{"compound": "Cd3Sn2Se4Te", "space_group": "R3m", "method": "DFT-PBEsol", "V/N [Å^3/atom]": 25}
{"compound": "CsAgBiBr6", "space_group": "C2", "method": "r2SCAN+rVV10", "6p-projected electron count per Bi site in the occupied bands": 2.0, "4p-projected electron count per Br site in the occupied bands": 5.4, "occupied Br 4p band center relative to the valence band maximum [eV]": -1.64}
{"compound": "BiSCl", "space_group": "P3m1", "method": "PET-MAD-S 1.6+D3(BJ) (machine-learned potential)", "V/N [Å^3/atom]": 28, "observed": "BiSCl (Pnma): volume 25.33 Å³/atom (diffraction)"}
{"compound": "ZrAgZn intermetallic", "space_group": "P-6m2", "method": "DFT (r2SCAN)", "lowest optical phonon frequency at Γ (imaginary shown as negative) [cm⁻¹]": 84.31}
{"compound": "Pm-3m Sc3InN(111) on P63/mmc Ti3SiC2(0001)", "method": "r2SCAN+rVV10", "work of separation [J/m2]": 4.63, "d_min (film–substrate) [angstrom]": 2.17, "CPD [eV]": -0.11}
{"compound": "calcium zirconium nitride CaZrN2", "space_group": "R-3m", "system": "(10-14) face", "method": "DFT (r2SCAN)", "surface energy γ [J/m2]": 1.1}
{"compound": "MgP2", "space_group": "I4122", "system": "temperature: 300", "method": "Boltzmann equation in PET-MAD, on a structure that the potential relaxed and DFT didn't", "wave-like tunneling fraction of κL at 300 K from the Boltzmann transport equation with a machine learning potential [%]": 1.02, "fraction of the scattering of heat-carrying phonons arising from four-phonon (4ph) processes at 300 K in a Boltzmann transport calculation with a machine learning interatomic potential (MLIP) [%]": 7.7, "phonon mean free path at which the normalized cumulative κL reaches 0.5 (BTE with an MLFF, T = 300 K) [nm]": 53.8, "MLIP lattice thermal conductivity in the a direction at 300 K from the phonon BTE [W/(m K)]": 8.58, "BTE-calculated LTC along the b axis at 300 K using a machine-learning force field (MLFF) [W/(m K)]": 8.58, "c-axis lattice thermal conductivity at 300 K from the Boltzmann transport equation with a machine-learned potential [W/(m K)]": 15.04}
{"compound": "BaAg2Zn3 intermetallic", "space_group": "C2/m", "method": "DFT (r2SCAN)", "interband ε2 at 0.5 eV": 92, "interband ε2 at 0.75 eV": 63, "interband ε2 at 1 eV": 42, "interband ε2 at 1.25 eV": 29, "interband ε2 at 1.5 eV": 22, "interband ε2 at 2 eV": 13}
{"compound": "Sc4Os3In", "space_group": "P4/mmm", "system": "(210) surface", "method": "DFT (r2SCAN)", "surface energy γ [J/m2]": 1.9}
{"compound": "NbO2F", "space_group": "Cc", "method": "DFT (r2SCAN)", "energy above the hull (EAH) [meV/atom]": 37, "cohesive energy Ec [eV atom⁻¹]": 6.31, "ρ_calc [g/cc]": 4.03, "observed": "NbO2F (cubic, Pm-3m): density 4 g/cm³ (298 K)"}
{"compound": "U5Mo", "space_group": "P6mm", "method": "r2SCAN+rVV10", "ρ_calc [g/cc]": 18.64, "cohesive energy Ec [eV atom⁻¹]": 5.83, "density of states at the Fermi level [per eV per atom]": 1.248}
{"compound": "Mg2ZrPd9 intermetallic", "space_group": "P4/mmm", "method": "DFT (r2SCAN)", "interband ε2 at 0.5 eV": 64, "interband ε2 at 0.75 eV": 30, "interband ε2 at 1 eV": 20, "interband ε2 at 1.25 eV": 16, "interband ε2 at 1.5 eV": 16, "interband ε2 at 2 eV": 34}
{"compound": "ordered Hg0.5Cd0.25Zn0.25S", "space_group": "I-42m", "system": "for T = 300 K", "method": "DFT (r2SCAN)", "phonon frequency at 50% of cumulative κ_lat (grain size 100 nm) [cm⁻¹]": 57, "phonon frequency at 90% of cumulative κ_lat (grain size 100 nm) [cm⁻¹]": 125}
{"compound": "Im-3m Mo(100)/P63cm GdInO3(10-10) junction", "method": "r2SCAN+rVV10", "d_min (film–substrate) [angstrom]": 2.08, "interfacial dipole energy [eV]": 1.21}
{"compound": "Ni6AlB2", "space_group": "Immm", "method": "DFT (r2SCAN)", "bulk modulus K [GPa]": 225}
{"compound": "PmBN2", "space_group": "R-3c", "method": "DFT (r2SCAN)", "remark": "4f levels left out", "computed lowest direct bandgap [eV]": 2.63}